Computed values

When unstrained TeO2 (paratellurite, P41212) is measured, the refractive index is 2.41 (single crystal). When paratellurite (TeO$_{2}$) (+1% biaxial strain in the (001) plane) is calculated with hybrid DFT (HSE06), the onset of the high-absorption region (α ≥ 10/μm) is 4.616 eV, the spectral reflectance at 589 nm is 13.23 %, the refractive index n (λ = 589 nm) is 2.143, the extinction coefficient κ (λ = 589 nm) is 0.000, the refractive index n (λ = 193 nm) is 1.968 and the extinction coefficient κ (λ = 193 nm) is 1.218. We ran MS0 on Sn$_{7}$Au$_{2}$Ca in I4/mmm, #139 (+0.75% uniaxial strain along [001]) and found that its density of states within about 0.2 eV of the Fermi energy is 0.417 states/eV per atom. When Cu$_{2}$LuO$_{4}$ in I4$_{1}$/a, #88 (+2% uniaxial strain along [001]) is calculated with DFT-PBEsol, the magnetic moment is 0.1 μB per atom. When a neutral V vacancy (4-fold site) in V4C3 in Cmmm (28-atom cell, C-rich) is calculated with DFT-PBEsol, the defect formation enthalpy ΔH$_{f}$ is 3.1 eV. When Co$_{2}$Sr$_{2}$Ge$_{2}$N in C2/m, #12 is calculated with DFT (r2SCAN), the electric field gradient V$_{zz}$ at N is -1.80 ×10²¹ V/m², the η of the EFG at N is 0.19, the magnitude of e²qQ/h at the N site is 0.891 MHz and the highest-frequency N NQR line is 0.710 MHz. We ran PET-OMAD-S (machine-learned potential) on ordered In$_{0.25}$Ga$_{0.75}$As in Pmm2, #25 (-0.5% biaxial strain in the (010) plane) and found that its average volume per atom is 24 Å³/atom. We ran DFT (r2SCAN) on CsSmO2 in P63/mmc and found that its high-frequency relative permittivity is 3.89, its lattice contribution to the static dielectric constant is 14.2, its index of refraction (n) is 1.97, its birefringence magnitude is 0.068, its reflectivity below the band gap is 0.107 and its electronic dipole polarizability is 9.15 Å³ per formula unit. We ran r²SCAN+rVV10 on non-crystalline 56.5HfO$_{2}$-25.9SiO$_{2}$-12.4Al$_{2}$O$_{3}$-5.3La$_{2}$O$_{3}$ (mol%) (remark: a learned potential made the glass) and found that its density (d) is 6.419 g/cm³, its modulus of elasticity in tension is 119.937 GPa, its mean coordination of the cations is 5.509, its bond length (mean) is 2.025 Å and its E$_{form}$ is -3.463 eV per atom. When amorphous Mg$_{0.6}$B$_{0.4}$O$_{1.2}$ on a 4H-SiC substrate is calculated with r²SCAN with hybrid band edges (remark: a learned potential made the glass), the VBO (barrier for holes from 4H-SiC into Mg$_{0.6}$B$_{0.4}$O$_{1.2}$) is 3.028 eV. We ran r²SCAN+U on CoLuO$_{3}$ perovskite in Pnma, #62 and found that its bulk elastic modulus is 230 GPa. When Sm$_{3}$SrSi$_{4}$ in Cmcm, #63 is calculated with DFT (r2SCAN), the average energy of a set of vacancies is 1.65 eV. We ran DFT (r2SCAN) on FeMoB$_{2}$ in Amm2, #38 and found that its ω$_{p}$ is 4.65 eV, its square root of the mean-square Fermi velocity is 4.43 ×10⁵ m/s, its ρ$_{0λ}$ product is 10.7 ×10⁻¹⁶ Ω m², its min. plasma freq. is 4.47 eV, its largest principal plasma frequency is 4.89 eV and its product of resistivity and electron mean free path along the most favourable axis is 8.93 ×10⁻¹⁶ Ω m². We ran hybrid DFT (HSE06) on Cs2NaNbF6 in Fm-3m and found that its theoretical band gap is 2.3 eV. When AlRhLu in Pnma, #62 is calculated with DFT (r2SCAN), the average Bader charge of Lu is 1.58 e, the average Bader charge of Rh is -2.88 e and the average Bader charge of Al is 1.31 e. We ran DFT (r2SCAN) on tetragonal Ag$_{2}$BeSiS$_{4}$ in I$\bar{4}$ (remark: signs depend on the cell's orientation) and found that its piezo coefficient d14 is 13.3 pC/N, its piezo coefficient d15 is -0.3 pC/N, its piezo coefficient d31 is 0.6 pC/N and its piezo coefficient d36 is 1.8 pC/N. When C16H4F10N4 in P-1 is calculated with r²SCAN+rVV10, the slope of E$_{g}$ versus pressure is -78.5 meV/GPa, the theoretical band gap volume deformation potential is 1.22 eV, the theoretical change in the smallest direct energy gap per unit volumetric strain is 1.07 eV and the incompressibility K is 15.6 GPa. We ran an optimally tuned hybrid (PBE-based) on Ga$_{4}$CuLi$_{3}$Si$_{8}$O$_{24}$ in P1, #1 and found that its tuned fraction of short-range exact exchange is 38.3 % and its ⟨r²⟩ − ⟨r⟩² of the Wannier function used for tuning is 1.28 Å². When F on O's site in Ag2(NO3)Br in Pnma (site 4c at 0.29 0.25 0.71, in equilibrium with the phases into which the crystal would decompose) is calculated with r²SCAN with HSE06 band edges (remark: By its imaginary polar vibration the perfect crystal would distort at 0 K, and these numbers are for the undistorted form), the defect formation enthalpy with the Fermi energy at midgap is 1.03 eV. We ran DFT (r2SCAN) on Rh$_{6}$CaGe$_{3}$Si in P$\bar{6}$m2, #187 and found that its Si 3p electron count per atom (filled states) is 2.6 and its normalized first moment of the occupied Si 3p projected density of states about E$_{F}$ is -4.57 eV. When Li$_{5}$Mn in Cmmm, #65 (on the lattice of MnPt5) is calculated with MS-B86bl, the magnetic moment is 0.7 μB per atom. When Li4GdSbO6 in C2 is calculated with DFT (r2SCAN), the average electron effective mass is 0.52 m₀. When K$_{2}$CAsPO$_{7}$ in P2$_{1}$/m, #11 is calculated with DFT (r2SCAN), the convex hull distance ΔE$_{hull}$ is 34 meV per atom, the cohesive energy is 4.87 eV per atom and the theoretical density is 2.53 g/cm³. When p-type transport in BaZn$_{2}$B$_{2}$O$_{6}$ in P2$_{1}$2$_{1}$2$_{1}$, #19 is calculated with HSE06 + SOC (remark: The holes are so heavy that they may hop rather than move in bands, which the calculation assumes), the thermopower at 900 K for a doping level of 1e+18 cm⁻³ is 864 μV K⁻¹, the thermopower at 900 K for a doping level of 1e+19 cm⁻³ is 666 μV K⁻¹, the thermopower at 900 K for a doping level of 1e+20 cm⁻³ is 467 μV K⁻¹ and the thermopower at 900 K for a doping level of 1e+21 cm⁻³ is 267 μV K⁻¹. When CaPd4P2 in Cmmm is calculated with DFT (r2SCAN), the P–P nearest-neighbor distance is 2.20 Å, the d$_{NN}$(Pd–P) is 2.37 Å and the d$_{NN}$(Ca–Pd) is 3.04 Å. We ran DFT (r2SCAN) on a neutral K-on-Au antisite in K3Au3As2 in R-3m (32-atom cell, from the pure elements) and found that its defect formation enthalpy ΔH$_{f}$ is 1.0 eV. We ran r²SCAN+U on Pd$_{3}$NiAg$_{3}$O$_{8}$ in C2/m, #12 and found that its d ln M/d ln V is -0.44 and its incompressibility K is 89.4 GPa. When a Cu monovacancy in SnZnCu$_{2}$Se$_{3}$S in P1, #1 (site 1a at 0.3 0.76 0.53, in the growth that favours it most) is calculated with r²SCAN with HSE06 band edges, the defect formation energy at the valence band maximum (q = 0) is 0.82 eV and the defect formation energy at the valence band maximum (q = -1) is 0.85 eV. When CrCs$_{2}$As$_{2}$ in Ibam, #72 is calculated with hybrid DFT (HSE06), the theoretical band gap is 0.0 eV. In the lab, W2ZrO8 (P213) shows a band gap of 4.0 eV. When cubic W$_{2}$ZrO$_{8}$ in P2$_{1}$3, #198 is calculated with RPBE, the theoretical band gap is 3.7 eV. We ran r²SCAN+rVV10 on KMgSb in P4/nmm (at 600 K) and found that its a-axis κ$_{ph}$ within one 100 nm crystallite is 2.0 W/m-K, its κ$_{L}$ along b in a single 100 nm grain is 2.0 W/m-K and its lattice thermal conductivity along the c axis within a single 100 nm grain is 0.72 W/m-K. When Mo$_{3}$W$_{4}$V in Immm, #71 is calculated with DFT (r2SCAN), the C$_{11}$ is 460 GPa, the C$_{12}$ is 223 GPa, the C$_{13}$ is 179 GPa, the C$_{22}$ is 458 GPa, the C$_{23}$ is 178 GPa and the C$_{33}$ is 511 GPa. When Pt$_{6}$Sr$_{4}$O$_{19}$ in I23, #197 is calculated with DFT-PBEsol, the modulus of rigidity is 39 GPa and the modulus of elasticity in tension is 105 GPa.